Lu4O12Sn3 in P-1, No. 2
functional: an optimally tuned hybrid with spin-orbit coupling
calculated band gap: 5.01 eV

ordered NiSi0.25Ge0.75 in Pm, No. 6, neutral silicon vacancy defect (Vac_Si), 32-atom cell
functional: DFT-r2SCAN
density of states within about 0.4 eV of the Fermi level: 0.307 states/eV per atom

ordered SbSI0.5Cl0.5 in Pmc2_1, No. 26
functional: HSE06+D3
net moment: 0.00 μB per atom

BaPbZr2O6 in Pmm2, +3% uniaxial strain along [001], other dimensions held
functional: DFT-r2SCAN
calculated band gap: 4.09 eV

CNbW in Pmn2_1, No. 31, on the lattice of VWC
functional: revPBE
density of states within about 0.2 eV of the Fermi level: 0.372 states/eV per atom

F6PoSr in R-3, No. 148, window: 120 400
functional: DFT-PBEsol
highest vibration at Γ, without the longitudinal shift: 506 cm⁻¹

Ti2CN in R3m
functional: DFT-PBEsol
resistivity at 300 K: 16.8 μΩ cm

CuGe2Hf in P4/nmm, No. 129
functional: DFT-r2SCAN
calculated band gap: 0.00 eV
experiment: band gap = 0 eV (a metal, no gap)

Al5As4GaP2 in Cm, No. 8
functional: MACE-MPA-0+D3(BJ) (machine-learned potential)
lowest optical phonon at the zone centre (negative if imaginary): 82.96 cm⁻¹

chromium vanadate in Cc, No. 9
functional: r2SCAN+U+rVV10
largest atomic moment: 2.32 μB
magnetisation: 0.59 T
lead of parallel spins over the best other order: 9 meV per magnetic atom
experiment: CrVO4 (CrVO4 type, Cmcm): ordered moment = 2.1 μB (for Cr, neutron diffraction)

B2 OsTi in Pm-3m, No. 221, on the lattice of TiMo
functional: DFT-PBEsol
mean distance to the nearest neighbour: 2.706 Å
mean distance from the Os site to its 8 nearest neighbours: 2.706 Å

cubic lutetium dihydride
functional: DFT-PBEsol
elastic constant C44: 80.09 GPa
Poisson's ratio (Hill average): 0.248
longitudinal speed of sound in a polycrystal: 4.304 km/s
transverse speed of sound in a polycrystal: 2.492 km/s
elastic Debye temperature: 379.9 K
experiment: Debye temperature = 361 K

HfO2: monoclinic HfO2 with 1 N and 1 O added, in charge state −1, structure 3fd321
functional: PBEsol
energy from the start: -2.34 eV

Bi2O4Sr in C2/m, No. 12
functional: DFT-PBEsol
net moment: 0.00 μB per atom

MgGeN2 in P3m1, -0.8% biaxial strain in the (0001) plane
functional: PET-MAD-S 1.6 (machine-learned potential)
mean lattice thermal conductivity at 300 K: 60.16 W/(m K)
lattice thermal conductivity across the c axis at 300 K: 67.58 W/(m K)
lattice thermal conductivity along the c axis at 300 K: 45.31 W/(m K)
mean lattice thermal conductivity at 300 K with a single isotope of each element: 68.47 W/(m K)

FeTh3 in Pnma, No. 62
functional: DFT (LDA)
volume: 24.7 Å³ per atom

tetragonal rutile tin dioxide, +1.5% biaxial strain in the (001) plane
functional: DFT-PBEsol
lowest optical phonon at the zone centre (negative if imaginary): 115.3 cm⁻¹
mean lattice thermal conductivity at 300 K: 35.66 W/(m K)
lattice thermal conductivity across the c axis at 300 K: 28.26 W/(m K)
lattice thermal conductivity along the c axis at 300 K: 50.46 W/(m K)
mean lattice thermal conductivity at 300 K with a single isotope of each element: 37.58 W/(m K)
experiment: unstrained SnO2 (P42/mnm): thermal conductivity = 0.302 W/(cm K) (ceramic, 310.5 K, 98 wt% SnO2, bulk density 6.56 g/cm3), thermal conductivity = 98 W/(m K) (along c, 300 K); unstrained SnO2 (rutile, P42/mnm): thermal conductivity = 55 W/(m K) (in the basal plane)

ordered In0.25Al0.75As0.25P0.25Sb0.5 in Pmm2, No. 25
functional: PET-MAD-S 1.6 (machine-learned potential)
bulk modulus: 58 GPa

Li2NiCuP2 in P-4m2
functional: DFT-PBEsol
energy of formation: -0.40 eV per atom

rhombohedral yttrium oxyfluoride
functional: DFT-PBE
calculated band gap: 5.03 eV
experiment: band gap = 7.2 eV (powder)

NiSi in Pmmn, (010) surface, 14.6 Å film
functional: DFT-r2SCAN
calculated band gap: 0.00 eV
experiment: bulk NiSi (Pnma): band gap = 0 eV (a metal, no gap)

wurtzite GaN in P63mc, +1% uniaxial strain along [1-100]
functional: DFT-PBE
static permittivity: 11.0
experiment: unstrained GaN (hexagonal, P63mc): static permittivity = 9 (298 K)

indium sulfide in Pbcn, No. 60
functional: r2SCAN+rVV10
remark: without LO-TO splitting
top optical phonon: 366 cm⁻¹
experiment: In2S3 (beta, I41/amd): highest zone-centre phonon = 368 cm⁻¹ (300 K, Raman)

C2InO6Rb in C2/c, No. 15
functional: DFT-HSE06
calculated band gap: 5.53 eV